La3 Tl5 (Cmcm) by GGA-PBE => formation energy from the elements -0.42 eV per atom
rock-salt HfN (Fm-3m), at 20 GPa by GGA-PBEsol => near-Fermi-level density of states (DOS, window half-width ≈ 0.2 eV) 0.279 states/eV per atom, mean Fermi speed 11.68 10⁵ m/s, direction-averaged ω_p 9.749 eV, (ρλ)_avg over directions 6.239 10⁻¹⁶ Ω m²; vs experiment: HfN (Fm-3m): plasma energy = 8.01 eV (film, 295 K, Drude-Lorentz fit to published optical spectra)
defect chalcopyrite ZnIn2Se4 by DFT-LDA => mean atomic volume 25.3 Å³ per atom; vs experiment: volume = 26.60 Å³/atom (diffraction)
Cu1 F4 Pb1 (I4/mcm) by r2SCAN meta-GGA => current spin polarization along the optimal direction 0.0 %, maximum altermagnetic spin splitting 0.00 eV, average altermagnetic spin splitting 0.000 eV, energy of the lowest non-altermagnetic order relative to the lowest altermagnetic order -1.7 meV per magnetic atom